Q: What does rigid-ion Morse (force field) give for ordered Ge$_{0.5}$Si$_{0.5}$O$_2$ (space group Cmmm)?
A: The mean atomic volume is 9 Å³/atom.

Q: What does evGW0 from r²SCAN give for trisulfane (space group Fdd2)?
A: The lowest direct quasiparticle bandgap at the evGW₀ level is 5.77 eV.

Task: estimate the PBEsol result for SnMoO$_4$ (space group P2$_1$3) (biaxially strained by -1.5% in the (001) plane).
Answer: lowest optical-branch frequency at the BZ center (negative for an imaginary mode) 50.53 1/cm, average ε$_∞$ 4.872 and direction-averaged n(0) 2.207

Task: estimate the HSE06 result for Sr3N2 (space group P-3m1).
Answer: mean atomic volume 24 Å³/atom

Q: What does TM give for RuFe2ZnC (space group P4/mmm) (at 5 GPa)?
A: The mean density of states in a window of roughly ±0.2 eV centred on E$_F$ is 0.596 states/eV per atom, the electron spin polarization in an energy window around E$_F$ is -58.06 % and the maximum local spin moment is 1.934 Bohr magnetons.

Task: estimate the r²SCAN result for In$_4$Ca (space group Imma).
Answer: Drude plasma frequency 5.84 eV, root-mean-square Fermi velocity 8.79 ×10⁵ m/s, figure of merit ρ$_{0λ}$ 13.4 ×10⁻¹⁶ Ω m², lowest free-carrier plasma energy 5.45 eV, highest plasma frequency ω$_p$ in any direction 6.31 eV and best-axis ρλ 11.8 ×10⁻¹⁶ Ω m²

Q: What does r²SCAN+rVV10 give for plutonium monoantimonide (space group P4/mmm)?
A: The net magnetization is 0.0 Bohr magnetons per atom.
In experiments on PuSb (Fm-3m), the saturation moment per atom is 0.34 μB (single crystal, 5 K, SQUID magnetization).

Task: estimate the r²SCAN+U+rVV10 result for CrLi$_6$I$_8$ (space group I4/mmm).
Answer: computed min. direct gap 0.91 eV and computed energy gap including spin-orbit interaction 0.68 eV

Task: estimate the r²SCAN result for Nb3W2Mo4 (space group P-3m1).
Answer: occupation n_4d per Nb atom 4.2, Nb 4d-band center vs. E$_F$ (occupied states) -2.30 eV, occupation n_5d per W atom 4.8, W 5d-band center vs. E$_F$ (occupied states) -2.57 eV, occupation n_4d per Mo atom 5.2 and Mo 4d-band center vs. E$_F$ (occupied states) -2.41 eV

Q: What does r²SCAN give for MgHfZr (space group P4/nmm)?
A: The Drude plasma frequency is 3.38 eV, the root-mean-square Fermi velocity is 3.29 ×10⁵ m/s, the figure of merit ρ$_{0λ}$ is 15.6 ×10⁻¹⁶ Ω m², the lowest free-carrier plasma energy is 2.28 eV, the highest plasma frequency ω$_p$ in any direction is 3.81 eV and the best-axis ρλ is 12.2 ×10⁻¹⁶ Ω m².

Q: What does r²SCAN+rVV10 give for a-HfO$_2$-MgO (molar ratio 75:25) (remark: a learned potential made the glass)?
A: The electronic dielectric constant is 4.08 and the ε$_{static}$ is 18.7.

Q: What does r²SCAN give for Ga$_2$Ba$_5$Sb (space group I4/mcm)?
A: The compression modulus is 23 GPa.

Task: estimate the PBEsol result for ordered InAl$_{0.5}$Ga$_{0.5}$Se$_3$ (space group P1) (at p = 4 GPa).
Answer: lowest optical-branch frequency at the BZ center (negative for an imaginary mode) 44.89 1/cm

Task: estimate the r²SCAN result for type-II clathrate Si (space group Fd-3m) (at 600 K).
Answer: phonon frequency below which 50% of the heat is carried 71 1/cm and phonon frequency below which 90% of the heat is carried 160 1/cm

Q: What does HSE06 + SOC give for Cd0.5Mg0.5S0.9375Se0.0625/ZnS0.5Se0.4375Te0.0625 on GaAs(001)?
A: The conduction band offset (ZnS$_{0.5}$Se$_{0.4375}$Te$_{0.0625}$ relative to Cd$_{0.5}$Mg$_{0.5}$S$_{0.9375}$Se$_{0.0625}$) is 0.313 eV, the valence band offset (Cd$_{0.5}$Mg$_{0.5}$S$_{0.9375}$Se$_{0.0625}$ relative to ZnS$_{0.5}$Se$_{0.4375}$Te$_{0.0625}$) is -0.879 eV, the computed bandgap of Cd$_{0.5}$Mg$_{0.5}$S$_{0.9375}$Se$_{0.0625}$ is 3.009 eV and the computed bandgap of ZnS$_{0.5}$Se$_{0.4375}$Te$_{0.0625}$ is 2.443 eV.

Task: estimate the PBEsol result for the (110) surface of Nb2FePd (space group P4/mmm) (4.0 Å film).
Answer: mean density of states in a window of roughly ±0.2 eV centred on E$_F$ 1.112 states/eV per atom

Q: What does r²SCAN give for Zn$_2$Au$_2$Ba$_3$P$_4$ (space group P$\bar{3}$m1)?
A: The formation energy is -0.9 eV/atom.

Q: What does HSE06 give for the (11-20) surface of Al4NP3 (space group R3m) (9.2 Å film)?
A: The VBM depth below vacuum is 6.0 eV.

Task: estimate the r²SCAN result for migration of the Y$_{\mathrm{Ga}}$–V$_{\mathrm{Ga}}$ pair in β-gallium(III) oxide (space group C2/m) (charge state -3) (remark: r2SCAN's barrier changed by +0.34 eV from the smaller supercell to the larger, so it may not be converged in the cell's size; In r2SCAN a form with the empty site further from the guest, or the host further rearranged, lies up to 0.2 eV below the lowest compact form).
Answer: migration barrier along [0 1 0] 1.85 eV, energy of the highest-lying transition state in which the impurity atom moves 1.32 eV, E$_m$ in the (1 0 0) plane (upper bound) 2.58 eV and activation barrier for 3D migration (upper bound) 2.99 eV

Q: What does HSE06 give for a Nd$_{\mathrm{Y}}$ center in yttrium orthovanadate (space group Cmcm) (remark: further charges may be stable; 4f levels left out)?
A: The transition level (+2/0) above E$_v$ is 0.74 eV and the transition level (+2/0) below E$_c$ is 4.14 eV.

Q: What does PBEsol give for InMgB$_4$ (space group P6/mmm)?
A: The lowest optical-branch frequency at the BZ center (negative for an imaginary mode) is 86.47 1/cm.

Task: estimate the r²SCAN result for ScHo$_3$O$_6$ (space group R$\bar{3}$).
Answer: rms vibrational amplitude of holmium in the c direction at 298 K 0.064 Å, rms vibrational amplitude of holmium in a direction perpendicular to c at 298 K 0.059 Å, rms vibrational amplitude of scandium in the c direction at 298 K 0.066 Å, rms vibrational amplitude of scandium in a direction perpendicular to c at 298 K 0.063 Å, rms vibrational amplitude of oxygen in the c direction at 298 K 0.078 Å and rms vibrational amplitude of oxygen in a direction perpendicular to c at 298 K 0.072 Å

Task: estimate the r²SCAN+rVV10 result for Ca6TeSe5 (space group C2/m).
Answer: ratio of bulk to shear moduli (K/G) 1.46, longitudinal acoustic velocity 4.99 km/s, sound velocity v$_T$ (shear mode) 2.98 km/s, average sound velocity 3.30 km/s, T$_{Debye}$ 328 K and minimal lattice thermal conductivity (k$_{min}$) 0.68 W/m-K

Task: estimate the r²SCAN result for Sn$_2$RhNi (space group Pnnm).
Answer: absorptive part of the interband relative permittivity at 3 eV 9.8 and absorptive part of the interband relative permittivity at 5 eV 8.9